Computed values

crystal; symmetry; case; theory; remark; result; experimental value
trigonal zirconium tantalum aluminum carbide (Zr₃Ta₂AlC₂); P3m1, #156; -; r²SCAN; -; N(E) within ~0.4 eV of EF 0.593 states/eV per atom; -
monoclinic copper magnesium vanadium oxide (Cu₂MgV₂O₈); C2/m, #12; -; r²SCAN; -; cell volume per atom 11 Å^3/atom; Cu2MgV2O8 (P21/c): volume = 11.92 Å³/atom (diffraction)
2H-MoSeS; -; valence-band holes; r2SCAN + SOC; The undoped crystal's own electrons and holes change the coefficient by 10 μV/K or more up to 10¹⁸ per cm³ at 900 K, and the second set's often at heavier doping and lower temperature too. Those values hang on the gap, and on giving electrons and holes the same relaxation time. r2SCAN usually makes a gap too narrow. HSE06 gives these bands a gap of 1.35 eV; "thermopower at 600 K for a doping level of 1e+18 cm⁻³ 561 uV/K; thermopower at 600 K for a doping level of 1e+19 cm⁻³ 364 uV/K; thermopower at 600 K for a doping level of 1e+20 cm⁻³ 179 uV/K; thermopower at 600 K for a doping level of 1e+21 cm⁻³ 57 uV/K"; -
Yb3Cu4Si4; Immm; -; r²SCAN; -; "Si 3p orbital occupancy per atom 3.1; occupied Si 3p band center relative to the Fermi level -2.78 eV"; -
monoclinic yttrium sulfide (YS₂); C2/m, #12; at 600 K; r²SCAN; -; "a-axis phonon thermal conductivity κph 4.4 W/(m K); b-axis lattice thermal conductivity 3.5 W/(m K); c-axis lattice thermal conductivity 3.8 W/(m K)"; -
RbPtUSe3; Cmcm; -; r2SCAN+rVV10; -; "principal component of the electric field gradient at the rubidium site 2.47 ×10²¹ V/m²; EFG asymmetry (Rb) 0.27; magnitude of CQ(Rb) 7.97 MHz; highest-frequency Rb NQR line 4.04 MHz"; -
tetragonal Cu₂Si₂O₅; I4/mmm, #139; -; r2SCAN+U; -; E_form -2.2 eV/atom; -
Cu2O; Pn-3m; Cl on O's site next to Zn on Cu's site; HSE; "the host may rearrange around Cl_O–Zn_Cu(-2); the host may rearrange around Cl_O(-1)"; Eb (EF at the CBM, > 0 is attractive) 0.90 eV; -
orthorhombic Mg₈RuAg₂ intermetallic; Immm, #71; -; r²SCAN; -; "optical reflectivity R at 450 nm 67 %; optical reflectivity R at 550 nm 65 %; optical reflectivity R at 633 nm 63 %; optical reflectivity R at 650 nm 62 %"; -
CaGaIrO6; P-31c; at 300 K; r²SCAN; -; "third- to second-order force ratio F3/F2 in percent at classical thermal displacements 17; 4ph percentage of the scattering rate of heat-carrying modes 5; percentage contribution of tunneling to thermal conductivity 8"; -
CdCl2 on HfSSe; -; -; HSE06 with r2SCAN's spin-orbit shift; -; "computed energy gap of HfSSe 1.41 eV; computed energy gap of CdCl₂ 5.39 eV"; -
monoclinic barium silver tantalum selenide (BaAgTaSe₄); P2₁/m, #11; -; r2SCAN+rVV10; -; "principal component of the electric field gradient at the silver site -7.33 ×10²¹ V/m²; EFG asymmetry (Ag) 0.49; principal component of the electric field gradient at the barium site -6.68 ×10²¹ V/m²; EFG asymmetry (Ba) 0.55; magnitude of CQ(Ba) 38.1 MHz; highest-frequency Ba NQR line 20.0 MHz"; -
Sr2Ca3Si4; P21/c; -; r²SCAN; -; "principal component of the electric field gradient at the strontium site 6.18 ×10²¹ V/m²; EFG asymmetry (Sr) 0.36; magnitude of CQ(Sr) 45.6 MHz; highest-frequency Sr NQR line 7.52 MHz"; -
orthorhombic CoNi₅Ga₆ intermetallic; Immm, #71; -; r²SCAN; -; E_form -0.3 eV/atom; -
Ag6AuGe; Amm2; -; r²SCAN; -; "principal component of the electric field gradient at the germanium site 1.46 ×10²¹ V/m²; EFG asymmetry (Ge) 0.46; magnitude of CQ(Ge) 6.93 MHz; highest-frequency Ge NQR line 1.13 MHz"; -
triclinic FeSeCl₇; P1, #1; -; HSE; -; computed smallest valence-to-conduction band separation at the same k-point 3.48 eV; -